Computed values

## tungsten dinitride (WN2) in P4_2nm, NSP calculation
r²SCAN results
ρ_calc: 9.99 g/cm^3
cohesive energy of the solid: 6.19 eV/atom
measured: WN2 (hexagonal): density 7700 kg/m³, or 7.7 g/cm³

## Ga3Pt4La2Ge in P-4m2
r²SCAN results
remark: elastically unstable
ρ_calc: 11.4 g/cm^3

## FeB-type HfSi in Pnma
r²SCAN results
ρ_calc: 10.13 g/cm^3
mean nearest-neighbor separation: 2.578 angstrom
unit cell dimension a: 6.865 angstrom
unit cell dimension b: 3.774 angstrom
cell parameter along the c axis: 5.226 angstrom
closest interatomic contact involving hafnium: 2.702 angstrom
measured: density 10.27 g/cm³ (FeB type), a = 6.889, b = 3.772, c = 5.223 Å (diffraction, on the paper's own axes)

## Cd2ZnS3 in Imm2
r²SCAN results
ρ_calc: 4.60 g/cm^3
energy relative to the most stable decomposition products: 12 meV/atom
cohesive energy of the solid: 2.92 eV/atom

## Tl2InTaS5 in P-1
r²SCAN results
ρ_calc: 5.88 g/cm^3
energy relative to the most stable decomposition products: 52 meV/atom
cohesive energy of the solid: 4.05 eV/atom

## amorphous Ag19Ge20Te61
r2SCAN+rVV10 results
remark: a learned potential made the glass
density d: 6.26 g/cm^3

## Sc4HC2SbO in P63mc
r²SCAN results
ρ_calc: 4.40 g/cm^3
energy relative to the most stable decomposition products: 130 meV/atom
cohesive energy of the solid: 5.62 eV/atom
D(E_F): 0.32 per eV per atom

## Na2HgSnS4 in I-4
r²SCAN results
ρ_calc: 3.80 g/cm^3
energy relative to the most stable decomposition products: 36 meV/atom
cohesive energy of the solid: 3.01 eV/atom

## Ti3Si2 in P4/mbm
r²SCAN results
ρ_calc: 4.38 g/cm^3
energy relative to the most stable decomposition products: 13 meV/atom
cohesive energy of the solid: 5.47 eV/atom
D(E_F): 0.75 per eV per atom

## AuNiLa3 in C2/m
r²SCAN results
ρ_calc: 7.92 g/cm^3

## AlBeNi3Si in P3m1
r²SCAN results
ρ_calc: 6.35 g/cm^3
energy relative to the most stable decomposition products: 42 meV/atom
cohesive energy of the solid: 4.87 eV/atom
D(E_F): 0.39 per eV per atom

## RhPtB2 in F222
r²SCAN results
ρ_calc: 9.918 g/cm^3
mean nearest-neighbor separation: 1.934 angstrom
average distance d_avg from Pt to the 4 nearest atoms: 2.143 angstrom
average distance d_avg from Rh to the 4 nearest atoms: 2.143 angstrom

## Rh4TiZrHf6 in I4mm
r²SCAN results
ρ_calc: 12.28 g/cm^3
mean nearest-neighbor separation: 2.801 angstrom
unit cell dimension a: 4.574 angstrom
cell parameter along the c axis: 20.96 angstrom
average distance d_avg from Zr to the 14 nearest atoms: 3.063 angstrom
average distance d_avg from Ti to the 14 nearest atoms: 3.063 angstrom

## hexagonal Co2Ge in P63/mmc
r²SCAN results
remark: elastically unstable
ρ_calc: 9.16 g/cm^3
measured: density 8.91 g/cm³ (hexagonal)

## amorphous Si77Zr12Ba11 oxynitride with 47% N
r2SCAN+rVV10 results
remark: a learned potential made the glass
volumetric mass density: 3.489 g/cm^3
E: 117.083 GPa
mean cation coordination number: 4.620
mean bond length: 1.987 angstrom
formation energy E_f: -2.134 eV/atom

## wurtzite-kesterite ZnAg2SiS4
r²SCAN results
ρ_calc: 4.36 g/cm^3
energy relative to the most stable decomposition products: -15 meV/atom
cohesive energy of the solid: 3.58 eV/atom
measured: density 4.366 g/cm³ (monoclinic, calculated from X-ray cell)

## Hf4CaN5 in R-3m
r²SCAN results
ρ_calc: 11.31 g/cm^3
energy relative to the most stable decomposition products: 18 meV/atom
cohesive energy of the solid: 7.01 eV/atom
D(E_F): 0.25 per eV per atom

## MgAl3 in Pm-3m
r²SCAN results
ρ_calc: 2.53 g/cm^3
energy relative to the most stable decomposition products: 18 meV/atom
cohesive energy of the solid: 3.11 eV/atom
D(E_F): 0.33 per eV per atom

## CrLuO4 in C2/c
r²SCAN results
ρ_calc: 7.104 g/cm^3
mean nearest-neighbor separation: 1.816 angstrom
unit cell dimension a: 7.013 angstrom
unit cell dimension b: 11.06 angstrom
cell parameter along the c axis: 4.959 angstrom
∠(a, c) of the conventional cell: 135.0 deg

## amorphous 67.5ZnO·20.5In2O3·11.9Al2O3
r2SCAN+rVV10 results
remark: a learned potential made the glass
volumetric mass density: 5.597 g/cm^3
E: 102.119 GPa
mean cation coordination number: 4.619
mean bond length: 2.015 angstrom
formation energy E_f: -1.946 eV/atom

## HfMg3O5 in P2/c, NSP calculation
r²SCAN results
ρ_calc: 5.59 g/cm^3
cohesive energy of the solid: 6.01 eV/atom

## MoYO3 in Pnma
r²SCAN results
ρ_calc: 6.37 g/cm^3
energy relative to the most stable decomposition products: 148 meV/atom
cohesive energy of the solid: 6.46 eV/atom

## Zr5Ge3 in P6_3/mcm
r²SCAN results
ρ_calc: 7.05 g/cm^3
energy relative to the most stable decomposition products: -13 meV/atom
cohesive energy of the solid: 5.89 eV/atom
D(E_F): 0.42 per eV per atom
measured: density 7.29 g/cm³ (Mn5Si3 type, x-ray density)

## Ir2Ru in Immm
r²SCAN results
ρ_calc: 19.26 g/cm^3
energy relative to the most stable decomposition products: 5 meV/atom
cohesive energy of the solid: 6.86 eV/atom
D(E_F): 0.88 per eV per atom